NbTiN2 in P4/nmm by DFT-PBEsol => softest optical mode frequency at q = 0 (negative if unstable) 117.0 cm-1
Nb4SnC2As in P-6m2 by PET-OMAD, quasi-harmonic to first order (on a structure that the potential relaxed and DFT didn't) => average linear thermal expansion coefficient at 300 K (machine-learning potential) 7.2 ×10⁻⁶ K⁻¹, linear thermal expansion coefficient along the a axis at 300 K from a machine-learning potential 4.3 ×10⁻⁶ K⁻¹, linear thermal expansivity parallel to b at T = 300 K (machine-learned force field) 4.3 ×10⁻⁶ K⁻¹, thermal expansion coefficient along the c axis at 300 K from a machine-learned potential 12.9 ×10⁻⁶ K⁻¹
CaYFe2Ni2Ge2Si2 in P-4m2 by DFT-r2SCAN => crystallographic density D_x 5.82 g/cc, signed distance to the hull of all other phases (positive above) 65 meV/atom, cohesive energy 4.75 eV atom⁻¹, DOS at the Fermi level 0.64 per eV per atom
LaBiSc2O6 in R32, at 7.5 GPa by DFT-PBE => theoretical direct band gap 1.716 eV
Ti2Li in P6_3/mmc by DFT-PBE => net spin moment 0.40 μB per atom
scacchite (MnCl2) by r2SCAN+rVV10, averaged at 300 K => average effective mass of holes 2.75 mₑ
B2 SrCd by DFT-PBEsol => cell length a 3.976 angstrom, crystallographic density D_x 5.283 g/cc, nearest-neighbor distance averaged over all atoms 3.444 angstrom; vs measured: a = 4.011 Å (CsCl type)
NaZnSb in P4/nmm by PBEsol, at 300 K with vibrations => finite-temperature volume V at 300 K (DFT-PBEsol, vibrations included) 24.39 Å3/atom; vs measured: volume = 24.61 Å³/atom (diffraction)